composition	unit cell volume (measured) [Å³]
Al2S3 (δ, tetragonal defect spinel type, I41/amd, Z = 16, high-pressure phase)	1470
LiTaO3 (R3c, hexagonal axes, 30 atoms per cell, powder XRD)	317
PdPS (Pbcn, 24 atoms per cell)	430
AmO2 (Fm-3m, Z = 4, diffraction)	155
SiC (6H, P63mc, 12 atoms per cell, single crystal)	123
Si (diamond, Fd-3m, 8 atoms per cell, 298 K)	160
AlH4NF4 (P42/mbc, Z = 4, diffraction)	325
CaCu3Ti4O12 (perovskite, Im-3, Z = 2)	403
Ta2N (P-31m, 9 atoms per cell)	119
LiMn2O4 (spinel, Fd-3m, Z = 8, powder, main phase of nominal LiMn2O4 sample, XRD Rietveld refinement)	560
CrS (P63/mmc, Z = 2, polycrystal, 295 K, X-ray powder diffraction)	60
MnCO3 (calcite type, R-3c, hexagonal axes, Z = 6)	309
H8C6BrNO (P21/c, Z = 4, 295 K, diffraction)	740
Sc2H6Se3O12 (R3c, hexagonal axes, 138 atoms per cell, diffraction)	1680
HCCl2 (P212121, 64 atoms per cell, 215 K, diffraction)	1200
Mn3IrSi (P213, 20 atoms per cell, X-ray powder diffraction)	274
AuCl (tetragonal, I41/amd, 16 atoms per cell)	395
Tl (P63/mmc, 2 atoms per cell, 5 K, diffraction)	56
NbBr4 (C2/m, Z = 4, 298 K, diffraction)	579
CuInSe2 (tetragonal, I-42d, Z = 4)	388
SrAl2O4 (P21, 28 atoms per cell, diffraction)	384
Na3RhN6O12 (R-3m, hexagonal axes, 66 atoms per cell, diffraction)	813
Ag3AuSe2 (β (low-temperature, cI48), I4132, Z = 8)	985
ReO3 (D0_9, Pm-3m, 4 atoms per cell)	55
LiHCO2 (C2/c, 160 atoms per cell, 300 K, diffraction)	1930
Si12Ni31 (P321, Z = 1, diffraction)	474
NdSi2Rh2 (I4/mmm, 10 atoms per cell, diffraction)	166
ZrFe2 (Fd-3m, Z = 8, polycrystal, powder XRD)	354
LaOF (P4/nmm, 6 atoms per cell, diffraction)	98
Ti (β, Im-3m, 2 atoms per cell, X-ray diffraction)	36
Ti (β, bcc, Im-3m, 2 atoms per cell, high-temperature phase)	36
Cr3Si (A15, Pm-3n, Z = 2)	95